alpha-nitrogen [Pa-3], at 3 GPa; vdW-DF3-opt1 (remark: without LO-TO splitting); top optical phonon: 2384 cm⁻¹ [observed: N2 (Pa-3) at ambient pressure: highest zone-centre phonon = 2328 cm⁻¹ (Raman)]
BaMgF₄ (barium magnesium fluoride) [Cmcm]; r2SCAN (remark: has imaginary modes; without LO-TO splitting); top optical phonon: 560 cm⁻¹
Pb₃SnLa₄O₄ [I4mm]; HSE06 (remark: without LO-TO splitting); top optical phonon: 508 cm⁻¹
SnZr₂S₂Se₄ [P3m1], on the lattice of Zr2TiS2Se4; r²SCAN+D3(BJ) (remark: without LO-TO splitting); top optical phonon: 343 cm⁻¹